First-principles data

## BiFeO3 [C2/m]
r2SCAN+U results
m*h,b: 1.3 m₀
mh* (16° from a*): 1.3 m₀
hole mass 16° off the c-axis: 6.5 m₀

## Th3ZrC4 [R-3m, no. 166]
HSE06 results
atomic volume: 17.6 Å³ per atom

## SrPd4In6 [I-42m, no. 121]
r²SCAN results
colour parameter L*: 82
a*: -3
color parameter b*: 1
CIELAB chroma: 3

## orthorhombic MgSiN2 [Pna21]
r²SCAN results
average high-frequency dielectric constant: 4.074
long-wavelength refractive index n∞ averaged over polarisation directions: 2.018

## TiMo2Be9 [R-3m]
derived from VASP (r2SCAN) and from the RPA on formation and cohesion (on r2SCAN's orbitals) results
absolute deviation of the functional's formation energy E_f from the RPA value: 0.02 eV per atom

## VW3N4 [Imm2], (100) surface, 4.2 Å film
HSE06 results
electronic DOS in a window of about ±0.2 eV centered on the Fermi energy: 0.309 states/eV per atom

## ordered In0.5Al0.5P [P-4m2, no. 115], (100) in-plane biaxial strain of -1.5%
r²SCAN results
min. optical phonon freq. at Γ (imag. as negative): 62.14 1/cm
average high-frequency dielectric constant: 8.291
long-wavelength refractive index n∞ averaged over polarisation directions: 2.880
expt.: In0.5Al0.5P (alloy, F-43m): refractive index 2.9251 (film, at 1735.21 nm, spectroscopic ellipsometry at 1.735 µm)

## GdRuO3 [Pnma, no. 62]
r²SCAN results
electron effective mass m*: 3.00 m₀

## rhombohedral Sb2Se3 [R-3m], electrons
HSE06 + spin-orbit coupling results
Seebeck coefficient α for a doping density of 1e+19/cm³ at 900 K: -181 μV K⁻¹
Seebeck coefficient α for a doping density of 1e+20/cm³ at 900 K: -134 μV K⁻¹

## TiTaMn4 [F-43m, no. 216]
r²SCAN results
ε1 at 633 nm: 4.0
imaginary permittivity ε″ at 633 nm: 31

## Sr2Pb2GdCu3O8 [P4/mmm, no. 123]
r²SCAN results
Gd-site μ_spin magnitude (incl. SOC): 6.85 μ_B
Cu-site μ_spin magnitude (incl. SOC): 0.00 μ_B

## ordered Cs2Rb0.5K0.5Sb [P-6m2, no. 187]
r2SCAN+rVV10 results
ab-plane hole mass: 2.0 m₀
effective mass of holes in the c direction: 2.8 m₀